Calculated properties

Q: What does r2SCAN give for magnesium hexafluorotitanate (Fm$\bar{3}$m)?
A: The Pugh's ductility index (B/G) is 1.93, the P-wave velocity V$_{P}$ is 7.30 km/s, the shear wave velocity is 4.04 km/s, the average elastic wave velocity v$_{m}$ is 4.50 km/s, the characteristic Debye temperature Θ is 553 K and the lower limit of lattice thermal conductivity is 1.5 W m-1 K-1.

Task: estimate the r2SCAN+rVV10 result for CaAgSF (Ibam).
Answer: crystallographic density D$_{x}$ 4.86 g/cc, ΔE vs. competing phases 12 meV atom⁻¹ and cohesive energy of the solid 4.59 eV/atom

Task: estimate the r2SCAN result for Sr$_{2}$AuUS$_{5}$ (Cmc2$_{1}$).
Answer: abs(m$_{spin}$) on U (SOC) 1.31 μB and net spin magnetisation including spin-orbit coupling 1.20 μB per formula unit

Task: estimate the r2SCAN result for Ti$_{6}$Mo$_{2}$Fe$_{11}$ (P$\bar{6}$m2).
Answer: net magnetic moment μ 0.95 μ_B/atom

Q: What does r2SCAN+U give for the (110) surface of Zn2WO4 (C2/c) (ending in Zn over O)?
A: The surface relaxation Δz of the outer Zn atoms (relative to the slab center, outward positive) is -0.46 angstrom.

Q: What does r2SCAN+U give for Li$_{4}$CrNbO$_{6}$ (C2)?
A: The average Bader volume of Li is 2.9 Å³, the average Bader volume of Cr is 7.5 Å³, the average Bader volume of Nb is 8.7 Å³ and the average Bader volume of O is 13.4 Å³.

Task: estimate the r2SCAN result for Na6SnBr8 (Fm-3m).
Answer: wavenumber of the strongest IR band 135 1/cm, maximum IR mode intensity 1209 km/mol per formula unit, volume-normalised total infrared band strength 3.93 km/mol per Å³, relative contribution of the strongest band to the total infrared intensity 72 % and maximum zone-center phonon frequency without the nonanalytic correction 195 1/cm

Q: What does r2SCAN+U+rVV10 shifted to the HSE06 gap give for MnSb$_{2}$H$_{4}$F$_{16}$ (P$\bar{1}$)?
A: The n (λ = 589 nm, E at 13° to b) is 1.43, the real part of the refractive index at 589 nm with the electric field 21° off the a axis is 1.45 and the RI at 589 nm (14° from the c axis) is 1.47.

Task: estimate the r2SCAN result for TiVCu4In2 (P4/mmm).
Answer: PDOS(E$_{F}$) of titanium 3d orbitals per eV per atom of Ti 1.27, PDOS(E$_{F}$) of vanadium 3d orbitals per eV per atom of V 1.39, PDOS(E$_{F}$) of copper 3d orbitals per eV per atom of Cu 0.072, PDOS(E$_{F}$) of indium 5s orbitals per eV per atom of In 0.017 and PDOS(E$_{F}$) of indium 5p orbitals per eV per atom of In 0.12

Q: What does r2SCAN give for Hf3NiAu2Zn3 (P-62m)?
A: The calculated electronic band gap E$_{g}$ with SOC included is 0.00 eV.

Q: What does r2SCAN+rVV10 give for CaAu$_{4}$Bi$_{2}$ (R$\bar{3}$m)?
A: The D(E) averaged from about 0.2 eV below to about 0.2 eV above E$_{F}$ is 0.340 states/eV per atom.

Q: What does r2SCAN give for Pd5Ge4 (R-3)?
A: The ΔE$_{f}$ is -0.34 eV/atom.

Task: estimate the r2SCAN result for Mg5IrAg4 (P4/mmm).
Answer: Im ε$_{inter}$ at ħω = 3 eV 6.7 and Im ε$_{inter}$ at ħω = 5 eV 3.3

Task: estimate the r2SCAN result for Ba2Ag2Zn (C2/m).
Answer: absorption cross section per unit volume of a small sphere in water from 400 to 700 nm 40 μm²/μm³ and absorption cross section per unit volume of a small sphere in water from 700 to 1350 nm 6.1 μm²/μm³

Task: estimate the PBEsol+DMFT result for titanium monosilicide (Fm$\bar{3}$m).
Answer: calculated energy band gap 0.00 eV
In experiments on TiSi (Pnma), the band gap is 0 eV (metallic, no gap).

Q: What does r2SCAN give for Ti$_{7}$Bi$_{4}$ (C2/m)?
A: The PDOS(E$_{F}$) of titanium 3d orbitals per eV per atom of Ti is 0.83, the PDOS(E$_{F}$) of bismuth 6s orbitals per eV per atom of Bi is 0.008 and the PDOS(E$_{F}$) of bismuth 6p orbitals per eV per atom of Bi is 0.13.

Task: estimate the r2SCAN result for Zn$_{3}$Sn (P$\bar{1}$) (remark: metallic, and in good metals electrons carry most of the heat).
Answer: Pugh's ductility index (B/G) 1.99, P-wave velocity V$_{P}$ 3.78 km/s, shear wave velocity 2.07 km/s, average elastic wave velocity v$_{m}$ 2.31 km/s, characteristic Debye temperature Θ 257 K and lower limit of lattice thermal conductivity 0.61 W m-1 K-1

Q: What does r2SCAN give for DyNi2Si (R-3m)?
A: The first-step mass gain due to Al uptake is 4.9 %.

Q: What does r2SCAN+rVV10 give for γ-Sr$_{2}$GeSe$_{4}$(100) with a cubic GaP(110) overlayer?
A: The work of separation W$_{sep}$ is 0.51 J m⁻², the shortest interatomic distance across the interface is 2.51 angstrom and the interfacial dipole is 1.61 eV.

Q: What does r2SCAN give for Ca(O$_{2}$)Br (C2/m)?
A: The electron effective mass is 3.50 mₑ.

Q: What does r2SCAN give for K$_{2}$Hf(BO$_{3}$)$_{2}$ (R$\bar{3}$m)?
A: The convex hull distance ΔE$_{hull}$ is 0.0 meV atom⁻¹, the cohesive energy of the solid is 6.28 eV/atom, the crystallographic density D$_{x}$ is 4.44 g/cc and the formation energy E$_{f}$ calculated with spin–orbit coupling (SOC) is -2.870 eV/atom.

Q: What does HSE06 give for Bi$_{2}$TeI (R$\bar{3}$m)?
A: The calculated energy band gap is 0.25 eV.

Task: estimate the r2SCAN result for α-cristobalite GeO2 (P41212) (+2.4% shear strain between [100] and [001]).
Answer: electron effective mass 0.44 mₑ

Task: estimate the r2SCAN result for Ca3Hf2ZrN6 (C2/m) (at 300 K).
Answer: phonon thermal conductivity in the a direction inside one 100 nm grain 7.4 W m-1 K-1, lattice thermal conductivity κ$_{L}$ of an individual 100 nm crystallite along the b axis 7.1 W m-1 K-1 and κ$_{L}$ ∥ c (within one 100 nm grain) 4.0 W m-1 K-1

Task: estimate the r2SCAN+U result for BiFeSbO6 (P312).
Answer: bismuth site moment -0.06 μB and iron site moment 3.89 μB

Task: estimate the r2SCAN+rVV10 result for VO(PO4) (P4/n) (at 300 K).
Answer: ω at 50% κ$_{ph}$ accumulation (100 nm grains) 135 1/cm and ω at 90% κ$_{ph}$ accumulation (100 nm grains) 366 1/cm

Q: What does HSE06 give for vanadium incorporated on the copper sublattice in SrCuSbOSe$_{2}$ (P2$_{1}$/m) (remark: further charges may be stable)?
A: The trap level E$_{t}$ − E$_{v}$ (4-/2-) is 1.76 eV and the trap depth E$_{c}$ − E$_{t}$ (4-/2-) is 0.10 eV.

Q: What does LDA give for Sr$_{2}$Zn$_{4}$AlInSi$_{2}$ (C2)?
A: The D(E) averaged from about 0.2 eV below to about 0.2 eV above E$_{F}$ is 0.230 states/eV per atom.

Q: What does v2-sregTM give for the (0 1 0) face of Pt$_{2}$GeBi (Pbcm) (10.9 Å thick film)?
A: The workfunction is 4.41 eV.

Task: estimate the r2SCAN shifted to the HSE06 gap result for zinc-blende beryllium selenide.
Answer: refractive index n (λ → ∞) 2.36, ε$_{∞}$ 5.56, index of refraction n for 589 nm light 2.44, Abbe value 25, direct absorption onset at α = 1 μm⁻¹ 5.40 eV and calculated absorption onset energy minus bandgap 1.91 eV
In experiments on it, the electronic permittivity is 6.1.

Q: What does r2SCAN give for Ti2IrCu (Cmcm)?
A: The hyperbolic spectral bandwidth Δ(ħω) is 0.00 eV and the average interband dielectric loss factor ε″ over the 800–2500 nm band is 41.

Q: What does r2SCAN give for the (0 0 1) face of ZrMnP (Pnma) (Mn-terminated, with P beneath)?
A: The E$_{surf}$ is 1.70 J m⁻².